DFT results

Crystal, Symmetry, System, Method, Remark, Result, expt.
orthorhombic Mg2Ag3Sn2, Immm, -, r²SCAN, -, 450 nm reflectance 64 %; 550 nm reflectance 56 %; 633 nm reflectance 60 %; 650 nm reflectance 63 %, -
monoclinic CsRbHfSe3, C2/c, -, r²SCAN+rVV10, -, m_e* (16° from [10−1]) 1.0 m_0; m_e* (11° from [101]) 2.4 m_0; m_e* along b 3.1 m_0, -
Fm-3m TiN(100) on P21/c Ba2TiO4(001), -, -, r²SCAN+rVV10, this method failed a lab check: work of separation, work of separation 0.69 J/m², -
rhombohedral BaNpCl6, R-3, -, r²SCAN+rVV10, -, electron DOS mass m_de 10 m_0; effective density of states at the conduction band edge at 300 K 8.2e+20 cm^-3; energy of the next same-spin conduction band above the lowest conduction band 0.00 eV; E_CBM(opposite spin) − E_CBM 0.51 eV; hole effective mass m_h* 20 m_0; m_dh* 13 m_0, -
"LaZn5 (10-10)/TiN (100) stack, coincidence cell 2", -, -, r²SCAN+rVV10, -, work of separation 1.33 J/m²; smallest cross-interface atomic separation 2.05 angstrom; contact potential 1.37 eV, -
TaTe2 (20-1)/Ru (10-11) stack, -, -, r²SCAN+rVV10, -, work of separation 1.90 J/m²; smallest cross-interface atomic separation 2.56 angstrom; contact potential -0.07 eV, -
Li3V2(PO4)3, P21/c, -, r²SCAN+U, -, effective electron mass at 20° to the a direction 29 m_0, -
Tl3DySb2S6, C2/m, -, r²SCAN+rVV10, -, EFG tensor eigenvalue V_zz for Sb -0.80 ×10²¹ V/m²; antimony electric field gradient (EFG) asymmetry parameter 0.10; Sb quadrupolar coupling constant C_Q (absolute value) 10.6 MHz; highest NQR transition frequency for Sb 3.16 MHz, -
monoclinic C15H10CsNO5, P2_1, -, r²SCAN+rVV10, -, hydrostatic pressure coefficient of the energy gap -15.1 meV/GPa; calculated slope of E_g versus the natural logarithm of volume 0.25 eV; calculated rate of change of the minimum vertical gap with the natural logarithm of volume 0.25 eV; bulk modulus under hydrostatic loading 16.3 GPa, -
Ga (010) on a FeSi-type CoSi (110) substrate, -, -, r²SCAN+rVV10, -, work of separation 2.32 J/m²; work of adhesion (limited to the metal's work of cohesion) 2.32 J/m²; equilibrium wetting angle θ_eq 41 deg; interfacial separation 1.31 angstrom, -
cubic LiCa2Al, Fm-3m, -, r²SCAN, -, unscreened plasma energy of the conduction electrons 2.76 eV; energy of the lowest-lying plasmon 9.70 eV; solar energy absorption of an opaque layer 45 %; visible light transmittance of a 10 nm film 39 %; average interband ε₂ between 800 and 2500 nm 32, -
rhombohedral IrCu5, R32, -2.25% biaxial strain in the (10-10) plane, HSE12s, -, atomic volume 12.3 Å^3/atom, -
tetragonal americium oxychloride (AmOCl), P4/nmm, "(1 0 0) face, 3.9 Å film", HSEsol, doubtful: the result may have an error that comes from the set-up or the analysis, largest on-site spin moment 5.234 Bohr magnetons, -
triclinic MgHgSe2, P1, -, r²SCAN+rVV10, -, hole effective mass at 11° from [11−1] 0.58 m_0; hole effective mass at 22° from [1−1−1] 1.7 m_0; m* of holes at 26° from the a-axis 2.4 m_0, -
amorphous ZrO2, -, "Tl on Zr's site, mean over sites", HSE06, this method missed its lab check; a learned potential made the glass, "vertical defect level above E_v, charge state -2 to -1 2.23 eV; vertical charge transition level below the CBM, charge -2 to -1 2.98 eV; vertical defect level above E_v, charge state -2 to -3 4.20 eV; vertical charge transition level below the CBM, charge -2 to -3 1.01 eV; vertical defect level above E_v, charge state -3 to -2 1.60 eV; vertical charge transition level below the CBM, charge -3 to -2 3.61 eV", -
SrHfP2O8, P-3m1, -, DD-r²SCANH, -, calculated E_g^dir 8.115 eV, -
TlNpBr4, C2/c, -, r²SCAN+rVV10, -, EFG tensor eigenvalue V_zz for Tl 8.43 ×10²¹ V/m²; thallium electric field gradient (EFG) asymmetry parameter 0.66, -
SbP5, Cm, "-4.5% biaxial strain in the (001) plane, other dimensions held", r²SCAN+D3(BJ), -, calculated band gap 0.00 eV, -
Ca3Mg2Cu2Sb4, P-3m1, -, r²SCAN+rVV10, -, electron DOS mass m_de 1.3 m_0; effective density of states at the conduction band edge at 300 K 3.7e+19 cm^-3; ΔE to next CB 0.18 eV; hole effective mass m_h* 0.22 m_0; m_dh* 0.52 m_0; N_V (300 K) 9.4e+18 cm^-3, -
Ca3WO6, P21/c, -, r²SCAN+rVV10, -, bulk modulus K 136 GPa, -
Ta2V2CN, P3m1, -, PET-OMAD-S (machine-learned potential), without LO-TO splitting, highest optical phonon frequency at Γ 671 cm⁻¹, -
trigonal manganese silicon telluride (Mn3Si2Te6), P-31c, -, HSE06, -, calculated band gap 1.13 eV, -
NbO(PO4), Pna21, at 300 K, r²SCAN, -, phononic part of the thermal conductivity 1.8 W/(m·K); lattice contribution to thermal conductivity in the isotopically pure limit 1.8 W/(m·K); κ_lat (grain size 100 nm) 1.8 W/(m·K); lattice contribution to the thermal diffusivity 0.96 mm²/s; isochoric heat capacity per unit volume 1.91 MJ/(m³ K), -
rhombohedral KHgN3O6, R3, -, r²SCAN, -, formation energy -0.52 eV atom⁻¹, -
orthorhombic PrCo2Al, Pmma, -, r²SCAN, -, formation energy -0.21 eV atom⁻¹, -
tetragonal La6Zn4AlIn, I4/mmm, -, PBEsol, -, minimum optical phonon frequency ω_min at the Γ point (imaginary modes negative) 30.55 cm⁻¹, -
Pa(HPO3)2, P-3m1, -, r²SCAN+rVV10 shifted to the HSE06 gap, -, static refractive index n(0) 1.65; high-frequency dielectric constant 2.71; RI at 589 nm 1.66; birefringence Δn at long wavelengths 0.054; birefringence Δn at 589 nm 0.056; V-number 59, -
trigonal cadmium metaarsenate (CdAs2O6), P-31m, -, "PBEsol, with HSE06's band energies", -, "acoustic-phonon resistivity share ρ_ac/ρ for electrons (nearest 5%) 0.00 %; electron momentum scattering time 28 fs; electron mobility along the highest-mobility axis (full matrix elements) 190 cm²/Vs; absolute value of the Seebeck coefficient S at n = 10¹⁸ cm⁻³ (n-type, same model) 290 μV/K; HSE06 electron DOS effective mass 0.29 m_0; basal-plane electron mobility (tetragonal, trigonal or hexagonal crystal) 190 cm²/Vs", -
Pb3Se2Te, P21/m, -, GW (G0W0 from r²SCAN), -, calculated E_g^dir 0.951 eV, -
cubic VMnFeGa, F-43m, -, r²SCAN, -, largest atomic magnetic moment 3.43 Bohr magnetons; magnetization 0.96 T; abs((N_↑ − N_↓)/(N_↑ + N_↓)) at E_F 26 %, "VMnFeGa (alloy, disordered L2_1-type Heusler, Fe/Mn mixed 50:50, Fm-3m): saturation moment per atom 0.23 μB (5 K, isothermal magnetization)"
monoclinic ZnMn2SiS5, P2_1, -, r²SCAN+rVV10, -, density ρ 3.16 g/cc; ΔE vs. competing phases 48 meV/atom; E_coh per atom 4.13 eV atom⁻¹, -
rhombohedral Sr2Pd3In, R-3m, (02-21) face, r²SCAN, -, electron work function 2.94 eV, -